DFT results

Crystal  Space group  System  Method  Remark  Coefficient of the T-linear term in the electronic heat capacity [mJ/(mol K²)]  measured
monoclinic Y4CuO7  C2/m  -  PBEsol+DMFT  doubtful: the run may have ended in a false, metastable or unconverged electronic or spin state  3.71  -
tetragonal Nb2Pb  I4/mmm  -  PBEsol+DMFT  -  3.510  -
tetragonal CrRh  P4/mmm  -  PBEsol+DMFT  -  6.476  -
trigonal TiPtS2Se2  P-3m1  P = 6 GPa  PBEsol+DMFT  -  4.344  -
trigonal NiSe2  P-3m1  -  PBEsol+DMFT  -  3.486  NiSe2 (Pa-3): Sommerfeld coefficient 8.49 mJ/(mol K²) (by heat capacity)
orthorhombic NbVN2  Imm2  under uniaxial strain of +2.4% in the [001] direction  PBEsol+DMFT  -  0.864  -
(001) orthorhombic WCr surface  Imma  12.8-Å-thick slab  PBEsol+DMFT  -  4.806  -
hexagonal WV2S4Se2  P-6m2  in the WTa2S4Se2 lattice  PBEsol+DMFT  -  31.653  -
tetragonal HfNb2Pt  P4_2/mmc  in the TiNb2Pt lattice  PBEsol+DMFT  -  5.952  -
tetragonal Mn2B  I4/mcm  P = 8 GPa  PBEsol+DMFT  -  6.987  Mn2B (phase not stated) at ambient pressure: Sommerfeld coefficient 13.761 mJ/(mol K²)
hexagonal TaPd2Al  P6_3/mmc  -  PBEsol+DMFT  -  7.528  -
trigonal Nb3MoS5Se3  P3m1  -  PBEsol+DMFT  -  23.74  -